First-principles data

DFT-r2SCAN predicts that LaPdP (No. 194) has a cell volume per atom of 21 A^3/atom.

PET-OMat-S+D3(BJ) (machine-learned potential) gives CS14 (No. 166) (at 1.5 gigapascals) a cell volume per atom of 23 A^3/atom. Experimentally, CS14 (R-3m) at ambient pressure has a volume of 25.30 Å³/atom (diffraction).